| compound | space group | case | method | volume per atom [Å3/atom] | experiment |
|---|---|---|---|---|---|
| LiPrNiSn | F-43m | - | r2SCAN | 18.9 | - |
| TaCoGe | P4/nmm | - | r2SCAN | 14.0 | - |
| YAu₂Sn | Fm3̄m | - | PBEsol | 20.8 | - |
| Ba₂AuO₂Br | Immm | - | r2SCAN+rVV10 | 23.7 | - |
| NaBC₂O₆ | C222₁ | - | r2SCAN | 11.6 | - |
| V₃RuP₄ | Cmce | - | r2SCAN | 13.4 | - |
| cubic K₂Sn₂O₃ | - | - | r2SCAN+rVV10 | 20.2 | K2Sn2O3 (R-3m): volume 21.28 Å³/atom (diffraction) |
| HfZr₂NbO₈ | Pmm2 | +1% equibiaxial strain in (001) | MACE-MPA-0 (machine-learned potential) | 11.6 | - |
| tetragonal BaTiO3 | P4mm | - | r2SCAN | 13.0 | volume 12.85 Å³/atom (diffraction) |
| NaN3 | R-3m | +1.6% biaxial strain in the (0001) plane | r2SCAN+rVV10 | 14.2 | - |
| NaNi₃O₆Br | P1 | - | r2SCAN+rVV10 | 13.3 | - |
| Rb₃U₄O₁₂ | P4mm | - | r2SCAN+U | 16.7 | - |
| GaAl4P5 | I-4m2 | +1% biaxial strain in the (001) plane | GFN1-xTB (tight binding) | 21.9 | - |
| hafnium mononitride (HfN) | P6₃/mmc | - | r2SCAN | 11.6 | HfN (Fm-3m): volume 11.53 Å³/atom (diffraction) |
| K3Na3(NO2)Br5 | Cm | - | r2SCAN | 26.5 | - |
| C49 TiSi2 | Cmcm | - | PET-OMAD-S (machine-learned potential) | 13.9 | TiSi2 (Fddd): volume 14.14 Å³/atom (diffraction) |
| MgZnO2 | P-4m2 | - | CHGNet 0.3.0 (machine-learned potential) | 12.4 | - |
| BiGaTeO₆ | P3̄1c | - | HSE06 | 12.8 | - |
| CaLaReC₂ | Pnma | - | r2SCAN | 18.8 | - |
| CsAgBr2 | P3221 | - | r2SCAN+rVV10 | 38.3 | CsAgBr2 (Cmcm): volume 33.86 Å³/atom (diffraction) |
| Co₅O₈H₂ | P2/m | - | r2SCAN+U | 8.5 | - |
| HfGe₂O₆ | P4₂/mnm | - | r2SCAN | 10.4 | - |
| NbO₂(ClO₂) | P2₁ | - | PBEsol | 14.7 | - |
| RbN₂ | I4/mmm | - | MACE-MPA-0 (machine-learned potential) | 23.7 | - |